DFT results

HSE run on Cd1 O4 Sc2 (space group Fd-3m) finished: calculated energy gap = 4.49 eV
HSE06+D3 run on Nb2 O5 (space group P-1) finished: calculated energy gap = 4.21 eV [experiment: Nb2 O5 (phase not stated): band gap = 3.4 eV (n-type)]
GGA-PBEsol run on zinc-blende MgTe, +1.6% isotropic strain within the (001) plane finished: calculated energy gap = 2.24 eV [experiment: unstrained MgTe (F-43m): band gap = 3.5 eV (quoted in the Experimental column of Table 1)]
HSE run on Ga2 Mg1 P2 (space group P6_3/mmc) finished: calculated energy gap = 0.00 eV
rev-vdW-DF2 run on Cl6 In1 La1 Li1 Na1 (space group R3) finished: calculated energy gap = 3.09 eV
GGA-PBEsol run on Ti4Ru5Sn (space group P4/mmm) finished: calculated energy gap = 0.00 eV
r²SCAN run on Cs1 O3 Sn1 Tl1 (space group C2/c) finished: calculated energy gap = 2.42 eV
HSE run on Ag1 Cs2 F6 Pb1 (space group Fm-3m) finished: calculated energy gap = 0.00 eV
HSE run on Al6 Mo1 V1 (space group P4/mmm) finished: calculated energy gap = 0.00 eV
HSE run on BaMnGe2S6 (space group C2/c) finished: calculated energy gap = 2.33 eV
HSE run on Bi1 S6 Tl3 Y2 (space group C2/m) finished: calculated energy gap = 1.56 eV
HSE run on NaAgZr2F11 (space group P-1) finished: calculated energy gap = 3.09 eV